First-principles data

M06-SX run on Si2Sb2TeSe5 (P1), at a pressure of 3 GPa finished: calculated smallest direct gap = 1.027 eV
DFT-r2SCAN run on AlKPH (P6_3mc) finished: calculated smallest direct gap = 3.164 eV
DFT-HSE06 run on Al3In3Sb2As4 (P3m1), at a pressure of 2 GPa finished: calculated smallest direct gap = 1.009 eV
DFT-r2SCAN run on silver vanadium fluoride AgVF6 (C2/m), uniaxial strain ∥ [010]: -1% finished: calculated smallest direct gap = 1.196 eV
TASK run on Al3P2Sb (I-4m2), uniaxial strain ∥ [001]: -1% finished: calculated smallest direct gap = 2.070 eV
DFT-PBEsol run on magnesium yttrium zirconium nitride MgY2ZrN4 (I-42m), keeping the MgIn2ZrN4 lattice finished: calculated smallest direct gap = 2.082 eV
DFT-HSE06 run on rhombohedral BiAlO3 (R3c), +2.4% uniaxial strain along [11-20] finished: calculated smallest direct gap = 4.018 eV, hole mass (harmonic mean over directions) = 1.362 m_e, energy relative to the unstrained cell = 3.685 meV/atom, uniaxial stress, positive in tension = 4.584 GPa
DFT-HSE06 run on wurtzite InAs, under biaxial strain of -1.5% in the (0001) plane finished: calculated smallest direct gap = 0.494 eV; vs experiment: InAs (wurtzite, P63mc): band gap 0.48 eV (nanostructure, 10 K, polarized photocurrent spectroscopy)
AM05 run on lithium tantalum niobium oxide Li2TaNbO6 (Amm2), under biaxial strain of -0.5% in the (001) plane finished: calculated smallest direct gap = 3.277 eV
DFT-HSE06 run on GaInRb2As2O (Cm), at a pressure of 3 GPa finished: calculated smallest direct gap = 1.942 eV
DFT-HSE06 run on Tl5BiSe4 (C2/m) finished: calculated smallest direct gap = 1.048 eV
DFT-HSE06 run on beta-TeO3, +1.6% strain along [0001], no Poisson relaxation finished: calculated smallest direct gap = 2.721 eV
HISS+SOC run on TaYN2O (Pnma) finished: calculated smallest direct gap = 2.535 eV; vs experiment: TaYN2O (alloy, Pnma): band gap 2.1 eV (diffuse reflectance)
PBE0 run on Al2CO (R-3m), under biaxial strain of +0.75% in the (10-10) plane finished: calculated smallest direct gap = 2.366 eV
DD-RSH-CAM run on Ruddlesden-Popper ZrBa2O4 (I4/mmm), shear strain of +4.5% between the [001] and [100] directions finished: calculated smallest direct gap = 6.029 eV
AM05 run on magnesium cadmium zinc telluride Mg2CdZnTe4 (Cm), uniaxial strain ∥ [010]: -0.75% finished: calculated smallest direct gap = 1.385 eV
DFT (LDA) run on Al4CdAs4S (R3m), under biaxial strain of -1% in the (10-10) plane finished: calculated smallest direct gap = 1.411 eV
HISS run on strontium cadmium oxide Sr2Cd3O5 (Immm) (remark: doubtful) finished: calculated smallest direct gap = 2.699 eV
DFT-PBEsol run on rubidium potassium zinc phosphide Rb2K2ZnP2 (R-3m), uniaxial strain ∥ [1-100]: +1.2% finished: calculated smallest direct gap = 1.027 eV
DFT-r2SCAN run on MgAg2ZrSe4 (I-4), +1.2% biaxial strain in the (001) plane finished: calculated smallest direct gap = 2.369 eV
DFT-r2SCAN run on MgAg2SiS4 (P-42m) finished: calculated smallest direct gap = 2.010 eV
HSE06+D3 run on C6FI2N3O6 (C2), at a pressure of 2 GPa finished: calculated smallest direct gap = 2.852 eV
DFT-r2SCAN run on GaAsSSe3 (P1) finished: calculated smallest direct gap = 1.616 eV
DFT-HSE06 run on Al3InSbAs3 (P3m1), keeping the GaAl3SbAs3 lattice finished: calculated smallest direct gap = 1.227 eV